According to r2SCAN meta-GGA, hexagonal Y₂TcOs₃ in P6₃/mmc has a mass density of 13.03 g/cc, an energy relative to competing phases of -10 meV/atom, a cohesive energy (E_coh) of 6.78 eV atom⁻¹ and a Fermi-level density of states of 1.07 per eV per atom. According to r2SCAN meta-GGA, Cu2MgSnS4 in Pmn21 has a magnetic moment of 0.0 μB per atom. According to PBE+D3(BJ), a 2D sheet of triclinic NbSe₂Br₂ in P1̄ (2-layer slab) has a cleavage energy Ecl of 0.3 J m-2. At the PET-OMAD-S (machine-learned potential) level, orthorhombic Ti₂W₂CN in Imm2 shows a volume per atom of 12 Å³/atom. According to DFT (PBEsol), LiAg2Ge in Fm-3m (on the lattice of LiCu2Ge) has an avg. NN distance rNN of 2.516 Å and an average distance from the Ag site to its 8 nearest neighbors of 2.516 Å. At the r2SCAN meta-GGA level, cubic ZrCu₄Zn in F4̄3m shows a magnetic moment of 0.0 μB per atom. According to HSE06 hybrid DFT, monoclinic CsHBr₄ in Cm has a computed band gap of 3.4 eV. According to r2SCAN meta-GGA, hexagonal ReTc₃ in P6̄m2 has a magnetic moment of 0.0 μB per atom. According to r2SCAN meta-GGA, hexagonal MoN in P6̄m2 has a volume per atom of 10 Å³/atom. Experiment gives MoN (P63mc) a volume of 10.01 Å³/atom (diffraction). At the r2SCAN+rVV10 level, cubic EuBr₂ in Fm3̄m shows a volume per atom of 32 Å³/atom. According to DFT (PBEsol), cubic CaF₂ ((001)-plane biaxial strain: +4.5%) has an E_strain of 27.31 meV/atom and a mean in-plane normal stress in the tension-positive convention of 7.326 GPa. According to r2SCAN meta-GGA, tetragonal CuGe₂P₂ in I4₁/amd has a volume per atom of 19 Å³/atom.